* Ge11Si18P3 (P1): r2SCAN DOS at the Fermi level 0.21 per eV per atom
* rhombohedral Ag3AuS2 (R32): PET-OMat-S (machine-learned potential) Hill shear modulus 5.79 GPa, isotropic Young's modulus in the Voigt–Reuss–Hill (VRH) scheme 16.40 GPa, C11 46.79 GPa, C12 29.97 GPa, C13 24.80 GPa, C33 42.54 GPa
* triclinic C13H9NO5 (P-1): r²SCAN+rVV10 shortest C–H distance 1.08 Å, shortest C–O distance 1.20 Å, smallest carbon–carbon separation d_min 1.35 Å, shortest C–N distance 1.36 Å
* orthorhombic CoSiTi (Pnma): r2SCAN DOS at the Fermi level 0.45 per eV per atom
* rhombohedral Ba2HN (R-3m), N_i: HSE06 (remark: further charges may be stable) ε(2+/+) − Ev 0.29 eV, Ec − ε(2+/+) 1.69 eV, ε(+/-) − Ev 1.09 eV, Ec − ε(+/-) 0.89 eV
* hexagonal AlCe3S7Ti (P6_3): r2SCAN on-site magnetic moment m_Ce 1.06 μB, on-site magnetic moment m_Ti 1.16 μB
* In0.0625Al0.9375As0.6875P0.3125/AlAs heterojunction grown on GaAs(001): HSE06+SOC conduction band offset of the second layer with respect to the first layer 0.077 eV, valence band offset of the first layer with respect to the second layer -0.065 eV, theoretical Eg(first layer) 1.959 eV, theoretical Eg(second layer) 1.971 eV
* AcFePH (P4/nmm): r2SCAN bulk resistivity times mean free path along the axis where the product is largest 174 ×10⁻¹⁶ Ω m², degree of spin polarization of the current -18 %
* tetragonal AlCCoFe2 (P4/mmm): r2SCAN number of electrons in occupied 2p states per C atom 3.5, normalized first moment of the occupied C 2p projected density of states about EF -5.80 eV
* cubic N12OP6Zn4 (I-43m), conduction-band electrons: r²SCAN+SOC S at carrier concentration 1e+18 cm⁻³ and T = 300 K -567 μV K⁻¹, S at carrier concentration 1e+19 cm⁻³ and T = 300 K -370 μV K⁻¹, S at carrier concentration 1e+20 cm⁻³ and T = 300 K -185 μV K⁻¹, S at carrier concentration 1e+21 cm⁻³ and T = 300 K -50 μV K⁻¹
* Pbam Pb3O4(100) on P-3m1 CaZn2As2(0001): r²SCAN+rVV10 separation work 0.621 J/m2, shortest film–substrate distance 2.04 Å, interfacial dipole shift 0.0387 eV
* orthorhombic AuIr2Zn8 (Cmmm): r2SCAN DOS at EF with SOC 0.35 per eV per atom
* orthorhombic CdC10N2H8I2 (061) surface (Cmmm), terminated by 2 H (out of CdC2N2H4), with 2 H, a half-occupied layer of C8I2, CdC2N2H2 (out of CdC2N2H4) and 2 H beneath: r²SCAN+rVV10 change in distance of the outermost H atoms from the slab midplane on relaxation -0.27 Å
* CaPt6Ga12 (R-3m): r2SCAN Im ε_inter at ħω = 0.5 eV 56, Im ε_inter at ħω = 0.75 eV 31, Im ε_inter at ħω = 1 eV 30, Im ε_inter at ħω = 1.25 eV 31, Im ε_inter at ħω = 1.5 eV 35, Im ε_inter at ħω = 2 eV 32
* orthorhombic NbReSe8Ta2 (Pmm2): r²SCAN+rVV10 density of electronic states g(E) within roughly 0.4 eV on either side of the Fermi level 0.364 states/eV per atom
* rhombohedral HgMgTe4Zn2 (R3m): HSE06 length of lattice vector a 4.469 Å, lattice parameter c 44.03 Å, volumetric mass density 5.665 g/cm3, average nearest-neighbour interatomic distance 2.716 Å
* trigonal Cu2MgS2 (P-3m1): r²SCAN+SOC undoped Seebeck coefficient at 900 K -548 μV K⁻¹
* MnP-type PtGe (Pnma): B3LYP formation enthalpy -0.48 eV per atom [measured: formation enthalpy -90.79 kJ/mol (direct synthesis calorimetry)]
* vuagnatite (AlCaHO5Si): r2SCAN root-mean-square displacement of oxygen atoms along a at 298 K 0.070 Å, u_rms(O) along b at 298 K 0.070 Å, rms thermal displacement of O atoms parallel to c at 298 K 0.068 Å
* tetragonal Ca3Cl2Cu2O4 (I4/mmm): r2SCAN bulk modulus B 70 GPa
* tetragonal Bi4InPd15 (113) surface (P4/mmm): r2SCAN specific surface energy 1.08 J/m2
* lacunar spinel GaNb4S8: MS2 length of lattice vector a 10.009 Å [measured: a = 10.02 Å (X-ray diffraction)]
* hexagonal Al3Zr (P6_3/mmc), partner: Mg(0001): r²SCAN+rVV10 work of adhesion to Mg(0001) (r2SCAN+rVV10) 1.70 J/m2
* Ta2WSe4Te2 (P3m1), P substituting for Te (site 1 of 2), 1 in 8: LDA (remark: doubtful: the cells may differ in a second way, such as a distortion that only some of them made, so their differences needn't come from the stated change) density of electronic states g(E) within roughly 0.4 eV on either side of the Fermi level 0.564 states/eV per atom
* TaWMoP3 (R3): PBEsol softest optical mode frequency at q = 0 (negative if unstable) 151.3 cm^-1, phonon-limited basal-plane resistivity at 300 K 19.38 μΩ cm, 300 K lattice-scattering resistivity along c 9.912 μΩ cm, total EPC strength λ 0.323, electronic mean free path at T = 300 K 7.665 nm
* SrAuSi (P63/mmc): HISS (remark: without LO-TO splitting) maximum zone-center phonon frequency (no LO-TO splitting) 290 cm^-1
* orthorhombic Ge5Ir3Y2 (Ibam): r2SCAN shear elastic modulus 57 GPa, elastic modulus (E) 152 GPa
* IrSiTe (P21/c): r²SCAN+SOC spin splitting of the valence band 0.00 meV, linear spin-splitting coefficient for holes 0.00 eV Å, CB spin splitting 0.00 meV, SOC-induced spin-splitting parameter α (conduction band) 0.00 eV Å
* monoclinic Cu2O4Y (C2/c), evaluated at temperature T = 600 K: r2SCAN lattice contribution to the thermal conductivity 8.5 W m⁻¹ K⁻¹, kL (no isotope scattering) 8.5 W m⁻¹ K⁻¹, lattice thermal conductivity at a grain size of 100 nm 6.0 W m⁻¹ K⁻¹, lattice heat diffusivity 2.4 mm²/s, volumetric specific heat at constant volume 3.56 MJ/(m³ K), heat-capacity-weighted anharmonic linewidth (% of frequency) 2.1
* NaPdPS4 (I4/mcm): r2SCAN phonon cut-off frequency ν_max 612 cm^-1, highest zone-center longitudinal optical phonon frequency 612 cm^-1, DOS-weighted average phonon frequency ωav 240 cm^-1, Debye temperature from the mean phonon frequency 460 K, maximum phonon gap width Δω_max 116 cm^-1, zero-point energy (ZPE) 44.6 meV atom⁻¹
* tetragonal Cu9LaZn2 (I4_1/amd): r2SCAN hyperbolic window width 0.00 eV, mean interband ε″ (800–2500 nm) 59
* orthorhombic Bi2MoO8Sb (Cmmm): r²SCAN+U electron effective mass along a 0.61 m₀, effective mass of electrons along the crystallographic c axis 0.74 m₀, me*[010] 4.6 m₀